{"compound": "Ag2In2GeSe6", "space_group": "Cc", "measured": "volume 25.76 Å³/atom (diffraction)", "method": "r2SCAN+D4", "volume [Å³ per atom]": 26.3}
{"compound": "NH4VO2(SO4)·3H2O", "space_group": "P21", "method": "r2SCAN+rVV10", "distance to the next valence band [eV]": 0.00}
{"compound": "Al6AsP5", "space_group": "Cm", "system": "+2% axial strain in the [001] direction", "method": "PBEsol", "volume [Å³ per atom]": 21.0}
{"compound": "Ba4Nb2O9", "space_group": "P63/m", "system": "La on the Ba site (La_Ba), 2b site (0, 0, 0)", "method": "HSE06", "transition level above valence band (+1/-3) [eV]": 4.36, "transition level below conduction band (+1/-3) [eV]": 0.79}
{"compound": "Cu7Ge", "space_group": "Fm-3m", "method": "r2SCAN", "remark": "without LO-TO splitting", "top optical phonon [cm⁻¹]": 247}
{"compound": "hexagonal-diamond Ge", "space_group": "P63/mmc", "system": "In on Ge's site", "measured": "Ge (Fd-3m): defect level above the valence band 0.011 eV (for In, acceptor, substitutional), defect level above the valence band 0.0112 eV (for In, acceptor, ionization energy)", "method": "HSE06", "transition level above valence band (0/-1) [eV]": 0.02, "transition level below conduction band (0/-1) [eV]": 0.37}
{"compound": "K3SrCd2Cl9", "space_group": "P-3m1", "method": "r2SCAN+rVV10", "energy above hull [meV/atom]": 89, "cohesive energy [eV/atom]": 3.30, "density [g/cm³]": 2.76}
{"compound": "Ag2AuGa", "space_group": "Pnma", "method": "r2SCAN", "nearest neighbours (Au–Ga) [Å]": 2.56, "nearest neighbours (Ag–Ga) [Å]": 2.77}
{"compound": "ZrSn2O6", "space_group": "P-31m", "method": "r2SCAN", "bulk modulus [GPa]": 202}
{"compound": "C2ClNO", "space_group": "P-1", "system": "at p = 0.5 GPa", "method": "r2SCAN+D3(BJ)", "mean electron mass [electron masses]": 2.96}
{"compound": "Pt5NiAl6", "space_group": "Cmmm", "method": "PBEsol", "volume [Å³ per atom]": 13.9}
{"compound": "Sr2LaAgTe4", "space_group": "P2/m", "method": "r2SCAN+rVV10", "energy of formation [eV per atom]": -1.53}